First-principles data

PBEsol+DMFT predicts that a (100)-oriented surface of Zr₂FeSi₂ (space group P4/mbm, No. 127) (film 6.1 angstroms in thickness) has an electronic heat capacity coefficient γ of 14.040 mJ/(mol K²).
PBEsol+DMFT predicts that Mg₂Ni₃P (space group P6₃/mmc, No. 194) has an electronic heat capacity coefficient γ of 10.560 mJ/(mol K²).
PBEsol+DMFT gives Ba2CuO3 (space group Immm) (+1.2% biaxial strain in the (001) plane) an electronic heat capacity coefficient γ of 1.938 mJ/(mol K²).
PBEsol+DMFT gives a (0001)-oriented surface of Ni₂AgSn₄ (space group R-3m, No. 166) (film 8.8 angstroms in thickness) an electronic heat capacity coefficient γ of 14.378 mJ/(mol K²).
PBEsol+DMFT predicts that Hf₂ZrRh (space group P4/mmm, No. 123) has an electronic heat capacity coefficient γ of 9.268 mJ/(mol K²).
PBEsol+DMFT gives manganese tetraboride (MnB4) (space group Pnnm, No. 58) an electronic heat capacity coefficient γ of 8.950 mJ/(mol K²).
PBEsol+DMFT gives Co3InN (space group Pm-3m) an electronic heat capacity coefficient γ of 32.115 mJ/(mol K²).
PBEsol+DMFT gives VMoSi₄ (space group C2/m, No. 12) an electronic heat capacity coefficient γ of 5.706 mJ/(mol K²).
PBEsol+DMFT predicts that FeB (space group I41/amd) has an electronic heat capacity coefficient γ of 19.786 mJ/(mol K²). When FeB (Pnma) is measured, the Sommerfeld coefficient is 10.33 mJ/(mol K²).
PBEsol+DMFT gives W₂NbIr (space group P4₂/mmc, No. 131) an electronic heat capacity coefficient γ of 11.276 mJ/(mol K²).
PBEsol+DMFT gives Fe₃MgSn₂ (space group P6/mmm, No. 191) an electronic heat capacity coefficient γ of 153.12 mJ/(mol K²).
PBEsol+DMFT predicts that Nb (space group Im-3m) has an electronic heat capacity coefficient γ of 3.892 mJ/(mol K²). Experiment gives it a Sommerfeld coefficient of 7.79 mJ/(mol K²) (bcc).
PBEsol+DMFT gives TaRu₄Au (space group F-43m, No. 216) an electronic heat capacity coefficient γ of 26.358 mJ/(mol K²).
PBEsol+DMFT predicts that HfCoZn (space group Cmcm, No. 63) has an electronic heat capacity coefficient γ of 4.227 mJ/(mol K²).
PBEsol+DMFT predicts that Co₅Pd (space group P-3m1, No. 164) (under 10 GPa pressure) has an electronic heat capacity coefficient γ of 83.22 mJ/(mol K²).
PBEsol+DMFT gives CoPd₂Ni₄ (space group R3m, No. 160) an electronic heat capacity coefficient γ of 145.32 mJ/(mol K²).
PBEsol+DMFT gives Ti4Ir2Co (space group R-3m) an electronic heat capacity coefficient γ of 21.371 mJ/(mol K²).
PBEsol+DMFT gives Ba₂Pt₂RhAuB₄ (space group C222, No. 21) an electronic heat capacity coefficient γ of 7.76 mJ/(mol K²).
PBEsol+DMFT gives a (001)-oriented surface of Co₄Ni (space group Immm, No. 71) (film 12.2 angstroms in thickness) an electronic heat capacity coefficient γ of 82.25 mJ/(mol K²).
PBEsol+DMFT gives CoPdZn₂N (space group P4/mmm, No. 123) an electronic heat capacity coefficient γ of 11.315 mJ/(mol K²).
PBEsol+DMFT predicts that ordered Zr₀.₅Ti₀.₅B₂ (space group Immm, No. 71) has an electronic heat capacity coefficient γ of 0.852 mJ/(mol K²).
PBEsol+DMFT predicts that nickel diselenide (NiSe2) (space group Pa-3, No. 205) has an electronic heat capacity coefficient γ of 6.237 mJ/(mol K²). Experiment gives NiSe2 (Pa-3) a Sommerfeld coefficient of 8.49 mJ/(mol K²) (by heat capacity).
PBEsol+DMFT predicts that ScRu₂ (space group Fd-3m, No. 227) has an electronic heat capacity coefficient γ of 9.624 mJ/(mol K²).
PBEsol+DMFT predicts that FeInAl₂ (space group I4/mmm, No. 139) has an electronic heat capacity coefficient γ of 12.040 mJ/(mol K²).